Calculated properties

formula & space group & case & functional & remark & result & measured \\
\hline
Na2Te & Fm-3m & electrons & HSE06+SOC & - & absolute Seebeck coefficient S(T = 300 K) at doping level N = 1e+18 cm⁻³ -306 μV/K; absolute Seebeck coefficient S(T = 300 K) at doping level N = 1e+19 cm⁻³ -130 μV/K; absolute Seebeck coefficient S(T = 300 K) at doping level N = 1e+20 cm⁻³ -34 μV/K & - \\
ordered Hg₀.₅Zn₀.₅Se & R3m, no. 160 & - & r2SCAN+rVV10 & - & magnetic moment per atom 0.00 μB per atom & - \\
ScAuTe₂ & I-42d, no. 122 & on the lattice of AgScTe2 & HSE06 & - & calculated bandgap energy 1.74 eV & - \\
Al₂La₃Si₂ & Immm, no. 71 & - & r2SCAN & - & elastic tensor component C11 157 GPa; elastic tensor component C12 42.5 GPa; elastic tensor component C13 28.0 GPa; elastic tensor component C22 101 GPa; elastic tensor component C23 41.0 GPa; elastic tensor component C33 139 GPa & - \\
MnLiGe₂O₆ & C2/c, no. 15 & - & r2SCAN+U & - & shortest Ge–O bond length 1.72 Å; shortest Mn–O bond length 1.87 Å; shortest Li–O bond length 2.04 Å & - \\
ZrFeF₆ & Immm, no. 71 & - & r2SCAN+U & has imaginary modes & phonon ω_min (imaginary modes negative) -227 cm⁻¹; highest phonon frequency ω_max 653 cm⁻¹ & - \\
SnAl₄O₇ & Pmn2₁, no. 31 & oxygen monovacancy (VO), site 4b at 0.15 0.2 0.66 & r2SCAN with HSE06 band edges & further charges may be stable & (0/2+) transition level above the valence band 2.65 eV; (0/2+) transition level below the conduction band 2.02 eV & - \\
SnPb₂Se₂Te & P-3m1, no. 164 & +4.5% biaxial strain in the (10-10) plane & SevenNet-0 (machine-learned potential) & - & lowest optical phonon frequency at Γ (imaginary shown as negative) -60.68 cm⁻¹ & - \\
Sr₄SbPBr₂ & I-4m2, no. 119 & - & PBEsol & doubtful & static k value 14.9 & - \\
ZnMgLa₂Se₅ & Cmc2₁, no. 36 & - & r2SCAN & - & bulk modulus 65 GPa & - \\
Ga₂BaSi₂O₈ & C2/c, no. 15 & native oxygen interstitial (Oᵢ) & r2SCAN with HSE06 band edges & - & (2−/1−) double acceptor level above the valence band 3.55 eV; (2−/1−) double acceptor level below the conduction band 2.45 eV & - \\
ordered Ba₀.₅Sr₀.₅PdGa & P-3m1, no. 164 & - & MACE-MPA-0 (machine-learned potential) & - & lowest optical phonon frequency at Γ (imaginary shown as negative) 52.34 cm⁻¹ & - \\
TiCr₂BiO₈ & Cmmm, no. 65 & - & r2SCAN+U & - & elastic tensor component C44 117 GPa; elastic tensor component C55 86.9 GPa; elastic tensor component C66 38.1 GPa & - \\
Mn₃K₄Cl₁₀ & I4/mmm, no. 139 & - & r2SCAN+U+rVV10 & - & ΔE to next VB (same spin) 0.00 eV & - \\
Ni3Sn-type SnMn₃ & - & - & MACE-MPA-0 (machine-learned potential) & - & G_Hill 49.46 GPa; VRH Young's modulus 123.4 GPa; elastic tensor component C11 160.0 GPa; elastic tensor component C12 62.85 GPa; elastic tensor component C13 29.61 GPa; elastic tensor component C33 170.9 GPa & C13 18.1 GPa (hexagonal kagome, antiferromagnetic, single crystal, 300 K, resonant ultrasound spectroscopy), C33 165.3 GPa (hexagonal kagome, antiferromagnetic, single crystal, 300 K, resonant ultrasound spectroscopy) \\
SnIrSc₂ & P4/mmm, no. 123 & recoil-free γ-ray resonance absorption by tin-119 & r2SCAN & - & Sn isomer shift δ (vs. CaSnO₃ or SnO₂) 1.99 mm/s; quadrupole splitting ΔEQ of Sn 1.37 mm/s; EFG Vzz (Sn) -16.5 ×10²¹ V/m²; EFG asymmetry parameter η at the Sn site 0.00 & - \\
MgSb₄Te₇ & P-3m1, no. 164 & - & r2SCAN+rVV10 & - & calculated smallest direct gap 0.43 eV; bandgap calculated with spin–orbit coupling (SOC) 0.00 eV & - \\
LuKGe₂O₆ & C2/c, no. 15 & - & r2SCAN & - & E_above_hull 0.0 meV atom⁻¹; energy of cohesion 5.44 eV atom⁻¹; mass density 5.41 g/cm3 & - \\
ZnCuMg & P-4m2, no. 115 & - & r2SCAN & - & EFG Vzz (Cu) -3.88 ×10²¹ V/m²; EFG asymmetry parameter η at the Cu site 0.11; absolute value of eQV_zz/h at the copper nucleus 20.6 MHz; frequency of the uppermost Cu NQR line 10.3 MHz; EFG Vzz (Zn) -3.51 ×10²¹ V/m²; EFG asymmetry parameter η at the Zn site 0.22 & - \\
LuLiSn2 & P4/nmm & - & PET-OMAD-S (machine-learned potential) & - & cell volume per atom 22.2 Å³ per atom & - \\
Ti₃PbO₇ & P2₁/m, no. 11 & - & HSEsol & - & calculated smallest direct gap 3.587 eV & - \\
CuNi₂Ba₂ & R-3m, no. 166 & - & r2SCAN+rVV10 & - & E_above_hull 3 meV atom⁻¹; energy of cohesion 3.68 eV atom⁻¹; mass density 5.46 g/cm3 & - \\
GaPdY₂ & P4/mmm, no. 123 & - & r2SCAN & - & shortest Y–Pd bond length 3.03 Å; shortest Y–Ga bond length 3.10 Å & - \\
YSe₂ & P2₁/c, no. 14 & conduction-band electrons & HSE06+SOC & - & (PF/τ)_max (600 K, abs(S) ≥ 100 μV/K) 7.9 ×10¹⁰ W/(m K² s); (PF/τ)_max (900 K, abs(S) ≥ 100 μV/K) 13 ×10¹⁰ W/(m K² s) & - \\